Calculated properties

Compound & Space group & Case & Functional & Volume [Å3/atom] & lab value \\
\hline
ordered Mg$_{0.5}$Cd$_{0.5}$S & No. 156 & +1% (10$\bar{1}$0) biaxial strain & MS1 & 25 & - \\
TcNa$_{2}$Cl$_{2}$F$_{4}$ & No. 12 & - & r2SCAN & 18 & - \\
ordered Cd$_{0.5}$Zn$_{0.5}$Ga$_{2}$S$_{4}$ & No. 81 & - & r2SCAN & 22 & - \\
Rb2Zn3(P2O7)2 & P21 & - & r2SCAN & 15 & volume 14.93 Å³/atom (diffraction) \\
WTaHf$_{2}$Si$_{2}$ & No. 115 & - & r2SCAN & 17 & - \\
CoFeCaC$_{2}$ & No. 119 & - & r2SCAN & 12 & - \\
AuCu$_{2}$Cl$_{6}$ & No. 15 & - & r²SCAN+U+rVV10 & 23 & - \\
Ga$_{2}$GeTe & No. 122 & under 4 GPa pressure & LDA & 24 & - \\
ε-trinickel nitride & - & - & r2SCAN & 10 & - \\
AlBP$_{2}$ & No. 156 & under 2.5 GPa pressure & SevenNet-l3i5 (machine-learned potential) & 15 & - \\
Ga$_{2}$In$_{5}$NSb$_{6}$ & No. 160 & - & PET-OMat-S (machine-learned potential) & 32 & - \\
LaH2Br & R-3m & - & r²SCAN+rVV10 & 19 & - \\
layered LiCoO2 & R-3m & - & r²SCAN+U & 8 & volume 8.06 Å³/atom (diffraction) \\
Li2BaTiO4 & I-42m & -0.75% uniaxial strain along [001] & LDA & 13 & - \\
NaLaSiO4 & Pnma & - & r2SCAN & 13 & - \\
ThIrP & I41md & - & r2SCAN & 20 & - \\
CaRb$_{2}$H$_{4}$ & No. 139 & - & r2SCAN & 21 & volume 21.57 Å³/atom (diffraction) \\
SnYCsI$_{6}$ & No. 149 & - & r²SCAN+rVV10 & 49 & - \\
ScGa2 & P6/mmm & - & LDA & 17 & ScGa2 (Imma): volume 18.06 Å³/atom (diffraction) \\
ScB$_{3}$O$_{6}$ & No. 146 & - & r2SCAN & 8 & - \\
stannite-type AZTS & - & - & CHGNet 0.3.0 (machine-learned potential) & 24 & - \\
LuAsO4 & I41/amd & - & PBEsol & 13 & volume 12.53 Å³/atom (diffraction) \\
Cs2CuMnBr6 & P4/nmm & - & r²SCAN+U+rVV10 & 30 & - \\
CrAgNaBr$_{6}$ & No. 149 & - & r²SCAN+U+rVV10 & 27 & - \\
Ga3AlP2As2 & Fmm2 & - & HSE06 & 22 & - \\
VSc$_{3}$O$_{7}$ & No. 20 & - & r2SCAN & 11 & - \\
Al$_{2}$AgSc$_{2}$ & No. 12 & - & r2SCAN & 20 & - \\
Cs2PdTe2 & Immm & - & r²SCAN+D3(BJ)-ATM & 38 & - \\
CaGe$_{4}$O$_{4}$ & No. 141 & - & r2SCAN & 23 & - \\
AlPt & No. 12 & - & r2SCAN & 15 & - \\
TiTa$_{2}$Si$_{2}$C$_{5}$ & No. 156 & under 10 GPa pressure & r2SCAN & 12 & - \\
MgGe$_{2}$ & No. 166 & - & r2SCAN & 21 & - \\